Simulation summary

At the PET-OMAD-S (machine-learned potential) level, ordered Cs0.25Rb0.75Br [Pm-3m] shows a Voigt–Reuss–Hill shear modulus of 6.62 GPa, a Young's modulus (Voigt–Reuss–Hill average) of 17.14 GPa, a maximum zone-centre phonon frequency ω_max of the modelled cell of 97.89 cm^-1, an E_mix (ref. RbBr and CsBr, both Fm-3m) of 7.260 meV atom⁻¹, a Poisson's ratio (Voigt–Reuss–Hill average) of 0.294 and a v_L (polycrystal) of 2.542 km s⁻¹.

At the LDA level, B2 FeTi shows a V/N of 12.0 Å3/atom. Measurements on FeTi (Pm-3m) find a volume of 13.18 Å³/atom (diffraction).

According to GGA-PBE, cristobalite-type BAsO4 [I-4] (at 9 GPa) has an orientationally averaged effective hole mass (harmonic average) of 2.910 m_e.

At the GGA-PBEsol level, RhS2 [Pa-3] shows a theoretical density of 6.106 g cm⁻³, a mean NN distance of 2.297 Å, a lattice parameter a of 5.664 Å and an average nearest-neighbor distance at the 6-coordinate Rh site of 2.366 Å. In experiments on it, a = 5.585 Å (pyrite type).

According to r²SCAN, CoF4Li [P21] has a theoretical density of 3.72 g cm⁻³, an energy relative to competing phases of 22 meV atom⁻¹ and a cohesive energy of 4.14 eV atom⁻¹.

At the r²SCAN level, CuLiS3Zr [Cmcm] shows a net spin moment of 0.00 Bohr magnetons per atom.

According to GGA-PBEsol, cubic AsB (at 12 GPa) has an orientationally averaged effective hole mass (harmonic average) of 0.232 m_e.

At the r2SCAN+rVV10 level, Mg2Sb [P-3m1] shows a net spin moment of 0.00 Bohr magnetons per atom.

According to GGA-PBEsol, Al2MgSe4 [Fd-3m] (remark: without LO-TO splitting) has a highest-frequency Γ mode without LO–TO splitting of 368 cm^-1.

At the r²SCAN level, Ra2MgPdH6 [Fm-3m] shows a theoretical density of 6.79 g cm⁻³, an energy relative to competing phases of 126 meV atom⁻¹, a cohesive energy of 2.68 eV atom⁻¹ and a total DOS at the Fermi energy of 0.04 per eV per atom.

According to GGA-PBEsol, fcc Ca [Fm-3m] (+1% biaxial strain in the (111) plane) (remark: doubtful) has a free-carrier plasma energy averaged over all directions of 4.033 eV and an in-plane Drude plasma frequency of 4.040 eV.

According to r²SCAN, LiTaO2 [P63/mmc] (remark: without LO-TO splitting) has a highest-frequency Γ mode without LO–TO splitting of 706 cm^-1.

According to GFN1-xTB (tight binding), ordered Ge0.25Si0.75 [Fmm2] (+1% uniaxial strain along [100]) has a V/N of 23.8 Å3/atom.

According to r2SCAN, of the electrons alone, at long wavelengths, BFO3Pb2 [P1] has a real part of the refractive index of 2.024 and a double refraction of 0.178.

According to HSE, Li7Mg3Si2 [P-3m1] has a V/N of 17.1 Å3/atom.

According to r²SCAN, Al2CNW4 [P-3m1] has a formation energy from the elements of 0.00 eV atom⁻¹.